Computed values

[DFT-r2SCAN] Rb2HfO3 (space group Cmcm, #63): calculated density = 5.69 g cm⁻³, atomization energy per atom = 5.43 eV/atom
[DFT-r2SCAN] Ag (space group Fm-3m, #225): isotropically averaged Drude plasma energy = 9.343 eV, direction-averaged ρλ = 8.483 10⁻¹⁶ Ω m², Voigt-Reuss-Hill Poisson ratio ν_VRH = 0.368, polycrystalline longitudinal sound velocity = 3.726 km s⁻¹, speed of sound (shear waves, polycrystal) = 1.702 km s⁻¹, Debye temperature from elastic constants = 221.0 K; vs measured: plasma energy = 9.2 eV (Drude plasma energy), Poisson's ratio = 0.37 (fcc, 298 K), longitudinal speed of sound = 3640 m/s (fcc, 293 K), transverse speed of sound = 1.61 km/s (isotropic), Debye temperature = 225 K (fcc)
[DFT-PBEsol] ZrW2 (space group Fd-3m, #227): calculated density = 13.98 g cm⁻³, average nearest-neighbor distance = 2.835 angstrom, a-axis length = 7.583 angstrom, mean distance between the tungsten site and the 6 closest atoms = 2.681 angstrom; vs measured: density = 14.31 g/cm³ (Cu2Mg type), a = 7.62 Å (MgCu2 type)
[PET-MAD-S 1.6 (machine-learned potential)] Ta3Sn (space group Pm-3n, #223): volume per atom = 18.4 Å3/atom; vs measured: volume = 18.36 Å³/atom (diffraction)
[r2SCAN+U] NaNiF4 (space group I4/mcm) (remark: the magnetic order is undecided): net spin moment = 0.17 Bohr magnetons per atom
[r2SCAN+rVV10] Na5AuF4 (space group R-3m, #166): calculated density = 4.76 g cm⁻³, atomization energy per atom = 3.68 eV/atom, density of states at the Fermi level = 0.069 per eV per atom
[DFT-r2SCAN] RbPdCrF6 (space group F-43m, #216): E_form = -2.53 eV/atom
[r2SCAN+rVV10] Y2ONF (space group P-3m1, #164): net spin moment = 0.00 Bohr magnetons per atom
[DFT-r2SCAN] BaLaNi2C4 (space group Amm2, #38): calculated density = 6.18 g cm⁻³, atomization energy per atom = 5.94 eV/atom, density of states at the Fermi level = 0.37 per eV per atom
[DFT-PBEsol] LiBiCl4, two-dimensional crystal: conduction band minimum below the vacuum level = 4.72 eV
[DFT-r2SCAN] Ac2MgTiO6 (space group P2_1/m, #11) (remark: without LO-TO splitting): highest optical phonon frequency at Γ = 736 cm-1
[DFT-PBEsol] γ-MgAgSb, under an applied pressure of 1.5 GPa: incompressibility = 74 GPa
[an optimally tuned hybrid with spin-orbit coupling] MgPo (space group P6_3mc, #186): calculated band gap = 1.74 eV
[PBE0@PBE] rock-salt SrTe (space group Fm-3m, #225), -1.2% biaxial strain parallel to (110): calculated band gap = 2.97 eV; vs measured: unstrained SrTe (Fm-3m): smallest direct gap = 3.6 eV (optical spectroscopy)
[DFT-PBEsol] LiAg (space group P-6m2): density of states N(E) averaged over approximately E_F ± 0.2 eV = 0.326 states/eV per atom, average Fermi velocity = 9.803 10⁵ m/s, isotropically averaged Drude plasma energy = 7.542 eV, ω_p (basal plane) = 7.895 eV, ω_p ∥ c = 6.782 eV, direction-averaged ρλ = 9.184 10⁻¹⁶ Ω m²
[DFT-HSE06] Cs2CuAlP2 (space group P4_2/m, #84): calculated band gap = 2.09 eV
[r2SCAN+rVV10] PbGe2Se3 (space group Cmc2_1, #36): exfoliation energy normalised by in-plane area = 31.0 meV/Å²
[DFT-HSE06] Al(SO4)F (space group P212121): volume per atom = 11.6 Å3/atom
[PBEsol on HSE06 bands+SOC] ordered Ga0.5Al0.5N (space group R-3m, #166), -1% biaxial strain parallel to (11-20): orientation-averaged electron mobility at 300 K = 574.8 cm²/(V s), average in-plane electron mobility at 300 K (strain plane) = 544.5 cm²/(V s), electron mobility μ_e normal to the strain plane at 300 K = 635.4 cm²/(V s); vs measured: Ga0.5Al0.5N (alloy, P63mc): electron mobility = 74 cm²/(V s) (film, 4.4e+18 carriers per cm³, n-type, Si-In co-doped)
[DFT-r2SCAN] Ba3LaCu3O8 (space group I4mm): calculated band gap = 0.00 eV
[DFT-r2SCAN] Rb2Fe4O9 (space group R-3m, #166) (remark: the magnetic order is undecided): net spin moment = 0.13 Bohr magnetons per atom
[DFT-r2SCAN] LaTa3O9 (space group P4/mmm, #123): calculated density = 7.44 g cm⁻³, formation energy with respect to competing phases = 68 meV per atom, atomization energy per atom = 7.35 eV/atom
[DFT-r2SCAN] NiRu2Be3 (space group P6_3/mmc, #194): net spin moment = 0.07 Bohr magnetons per atom
[DFT-r2SCAN] Mg2CdP2 (space group P-3m1, #164): average electron effective mass = 0.31 m₀